{"compound": "Na₄LiAlSe₄", "space_group": "I4̄", "method": "r²SCAN", "average volume per atom [A^3/atom]": 25.0}
{"compound": "LiNbWO6", "space_group": "P3", "method": "HSE06", "computed band-gap energy [eV]": 4.29}
{"compound": "rubidium tetrafluoroaluminate", "space_group": "P4/mbm", "method": "diffusion Monte Carlo on cohesion (with LDA's fixed nodes, against r2SCAN)", "DMC correction to the cohesive energy [eV/atom]": 0.04}
{"compound": "YbLuMgSi₂", "space_group": "Cmmm", "method": "r²SCAN", "incompressibility [GPa]": 74}
{"compound": "Li₂RhSi₃", "space_group": "P6₃/mmc", "system": "element: Si", "method": "a learned potential, harmonic, on a structure that the potential relaxed and DFT didn't", "minimum optical mode frequency at Γ from a machine-learning force field (MLFF, imaginary modes negative) [cm^-1]": 160, "ML-potential frequency of the top Gamma-point phonon excluding the LO shift [cm^-1]": 516, "lowest vibrational wavenumber among modes that double the unit cell (machine-learned force field, negative when imaginary) [cm^-1]": 90, "frequency of the most unstable phonon mode with a machine-learned interatomic potential (negative, or 0 if all modes are stable) [cm^-1]": 0, "highest phonon wavenumber calculated with a machine-learning force field [cm^-1]": 516, "average phonon frequency from a machine-learning interatomic potential [cm^-1]": 263}
{"compound": "PdGeS", "space_group": "R3", "method": "HSE06 with spin-orbit coupling", "difference between the direct and fundamental band gaps (HSE06+SOC) [eV]": 0.48, "HSE06 band gap reduction due to spin-orbit coupling [eV]": 0.02}
{"compound": "KNaMgTiO₄", "space_group": "I4̄", "method": "r²SCAN", "computed minimum direct band gap [eV]": 4.92}
{"compound": "Sm₃AuSnS₇", "space_group": "P6₃", "method": "r²SCAN", "static relative permittivity": 16.4}
{"compound": "tetragonal perovskite potassium trifluorochromate(II)", "method": "r²SCAN", "density [g/cm³]": 3.37, "cohesive energy Ec [eV/atom]": 4.27}
{"compound": "M'-LuTaO4", "space_group": "P2/c", "expt.": "LuTaO4 (phase not stated): density = 9.75 g/cm³", "method": "r²SCAN", "density [g/cm³]": 9.73, "cohesive energy Ec [eV/atom]": 7.43}
{"compound": "rock-salt lead monotelluride", "system": "pressurized to 3 GPa", "expt.": "PbTe (Fm-3m) at ambient pressure: bulk modulus = 39.8 GPa", "method": "LDA", "incompressibility [GPa]": 63}
{"compound": "TaNbMo", "space_group": "Fmm2", "method": "r²SCAN", "ΔEf [eV/atom]": -0.07}
{"compound": "KNaAl2B2O7", "space_group": "P312", "system": "element: Na", "method": "a learned potential, harmonic, on a structure that the potential relaxed and DFT didn't", "minimum optical mode frequency at Γ from a machine-learning force field (MLFF, imaginary modes negative) [cm^-1]": -82, "ML-potential frequency of the top Gamma-point phonon excluding the LO shift [cm^-1]": 1298, "lowest vibrational wavenumber among modes that double the unit cell (machine-learned force field, negative when imaginary) [cm^-1]": -96, "frequency of the most unstable phonon mode with a machine-learned interatomic potential (negative, or 0 if all modes are stable) [cm^-1]": -96, "highest phonon wavenumber calculated with a machine-learning force field [cm^-1]": 1433}
{"compound": "NaCl-type yttrium monosulphide", "method": "BLYP", "remark": "without LO-TO splitting", "ω_max(Γ) [cm^-1]": 259}
{"compound": "AsAlNP", "space_group": "Pmm2", "system": "keeping the GaAlNP lattice", "method": "PBE", "density of states within about 0.2 eV of the Fermi energy [states/eV per atom]": 0.259, "⟨vF⟩ [10⁵ m/s]": 6.259}
{"compound": "LaPtSi", "space_group": "I4₁md", "method": "r2SCAN+rVV10", "signed spin polarisation of the current (majority +, minority −) [%]": 0.0}
{"compound": "BaHg2O2", "space_group": "C2/m", "method": "r2SCAN+rVV10", "average volume per atom [A^3/atom]": 21.9}
{"compound": "LiPb₂O₆I", "space_group": "Fm3̄m", "system": "(111)-plane biaxial strain: +3%", "method": "PBE", "remark": "doubtful", "hole effective mass (harmonic mean over directions) [m₀]": 1.755}
{"compound": "TiTaCN", "space_group": "P4/mmm", "method": "PET-OMAD-S (machine-learned potential)", "softest optical mode frequency at q = 0 (negative if unstable) [cm^-1]": 191.5}
{"compound": "RbS3Cl", "space_group": "R3m", "method": "PBEsol", "average volume per atom [A^3/atom]": 29.0}
{"compound": "InGeAsO₆", "space_group": "P312", "method": "HSE06", "computed band-gap energy [eV]": 3.97}
{"compound": "Pt₂CuGa", "space_group": "I4/mmm", "method": "r²SCAN", "density [g/cm³]": 15.60, "ΔE vs. competing phases [meV/atom]": -40, "cohesive energy Ec [eV/atom]": 5.04, "DOS(EF) [per eV per atom]": 0.24}
{"compound": "brownmillerite Sr₂Co₂O₅", "space_group": "Ima2", "expt.": "volume = 13.36 Å³/atom (diffraction)", "method": "r2SCAN+U", "average volume per atom [A^3/atom]": 13.1}
{"compound": "dicesium selenide", "space_group": "Fm3̄m", "method": "rev-vdW-DF2", "magnetic moment [Bohr magnetons per atom]": 0.00}
{"compound": "HfTiV₂O₈", "space_group": "C222", "method": "PBEsol", "density of states within about 0.4 eV of the Fermi energy [states/eV per atom]": 0.430, "spin polarization around the Fermi energy [%]": 89.24, "maximum site-projected spin moment [μB]": 0.956}
{"compound": "c-boron monophosphide", "system": "(110) facet, 11.3 Å thick film", "method": "r2SCAN+D4", "surface energy σ [J/m2]": 2.32}
{"compound": "CuIr₃", "space_group": "Pm3̄m", "method": "r²SCAN", "density [g/cm³]": 19.25, "average distance from each atom to its closest neighbor [Å]": 2.693, "a-axis lattice constant [Å]": 3.808, "average bond length from Ir to its 12 closest atoms [Å]": 2.693, "average bond length from Cu to its 12 closest atoms [Å]": 2.693}
{"compound": "VMo₂N₃", "space_group": "P3m1", "method": "r²SCAN", "density [g/cm³]": 8.28, "cohesive energy Ec [eV/atom]": 5.83, "DOS(EF) [per eV per atom]": 0.33}
{"compound": "Sb₂O₂(SO₄)", "space_group": "P2₁2₁2", "method": "r2SCAN+D4", "computed band-gap energy [eV]": 4.52}
{"compound": "L12 TaCo₃", "space_group": "Pm3̄m", "system": "(111) facet, 6.2 Å thick film", "method": "PBEsol", "WF [eV]": 5.05}
{"compound": "Ruddlesden-Popper distrontium titanate", "space_group": "I4/mmm", "system": "(001)-plane biaxial strain: -2%", "expt.": "unstrained Sr2TiO4 (I4/mmm): volume = 13.58 Å³/atom (diffraction)", "method": "r²SCAN", "average volume per atom [A^3/atom]": 13.3}
{"compound": "ZnBe3Te4", "space_group": "P-4m2", "method": "r²SCAN", "average volume per atom [A^3/atom]": 24.1}